Simulation summary

PrNdW$_2$N$_6$ (space group No. 7), (11-1) slab; r²SCAN; surface energy 1.58 J/m2
PdCuAg (space group No. 12); r²SCAN; electrons per atom (filled shells, Pd 4d) 9.5; band centre from the Fermi level (filled shells, Pd 4d) -2.43 eV; electrons per atom (filled shells, Cu 3d) 9.8; band centre from the Fermi level (filled shells, Cu 3d) -2.30 eV; electrons per atom (filled shells, Ag 4d) 9.8; band centre from the Fermi level (filled shells, Ag 4d) -4.73 eV
C$_{14}$H$_{10}$FNO$_2$ (space group No. 2); r²SCAN+rVV10; formation energy -0.21 eV/atom
Rb3As (space group P63/mmc); r²SCAN+rVV10; shear modulus 6.0 GPa; Young's modulus 15.7 GPa; Poisson ratio 0.30; density 3.30 g/cm³; hydrostatic bulk modulus 13.4 GPa; universal anisotropy index 0.93
cuprite (Cu$_2$O), complex of Na replacing Cu and H in an interstitial position; HSE; binding energy (positive if they attract) (Fermi level at the valence band's top) 0.48 eV; binding energy (positive if they attract) (Fermi level at mid-gap) 0.17 eV; binding energy (positive if they attract) (between neutral defects) 0.15 eV
Ga$_4$SiO$_8$ (space group No. 12), calculated at 300 K; r²SCAN; median free path (heat carriers) 38 nm; median speed (heat carriers) 3.7 km/s; median lifetime (heat carriers) 9.5 ps
Mg$_2$C$_3$ (space group No. 12); r²SCAN + spin-orbit coupling; undoped carriers of each sign (900 K) 1.4e+15 per cm³
Ru (space group No. 225); DFT-LDA; density of states within about 0.2 eV of the Fermi level 1.024 states/eV per atom; mean Fermi velocity 7.111 10⁵ m/s
D019 WIr$_3$; GGA-PBEsol; phonon-limited resistivity at 300 K 16.3 μΩ cm
Co$_2$Fe$_3$P$_6$TeO$_{24}$ (space group No. 1); r²SCAN+U; effective density of valence states at 300 K 3.1e+20 per cm³; distance to the next valence band of its spin 0.67 eV; distance to the valence top of the other spin 0.73 eV
ThCoSb (space group F-43m); r²SCAN shifted to the HSE06 gap; refractive index at long wavelengths 4.19; electronic permittivity 17.5; refractive index at 589 nm 6.38; onset of direct absorption at 1 per μm 1.80 eV; theoretical onset above band gap 0.66 eV; onset of direct absorption at 10 per μm 1.92 eV
Sc$_2$Te$_3$ (space group No. 70), F replacing Te, at (0.38, 0.12, 0.12) on a 16e lattice site; r²SCAN+rVV10 with HSE06 band edges; transition level above valence band (+1/0) 0.59 eV; transition level below conduction band (+1/0) 0.01 eV
Mo2B3 (space group Imm2); HSE; theoretical band gap 0.00 eV
Pb$_7$Bi$_4$Se$_{13}$ (space group No. 12); HSE; theoretical least direct gap 0.95 eV; theoretical band gap with spin-orbit coupling 0.33 eV; theoretical least direct gap with spin-orbit coupling 0.33 eV; vs expt.: band gap 0.23 eV (diffuse reflectance), band gap 0.29 eV (monoclinic)
Ba$_2$Ag$_2$SeSF$_2$ (space group No. 99); r²SCAN; mean electron effective mass 0.40 m_e
CaSc(BO$_3$)$_2$ (space group No. 148); r²SCAN; mean field temperature 153 K; Curie Weiss temperature 153 K; magnon bandwidth 705 meV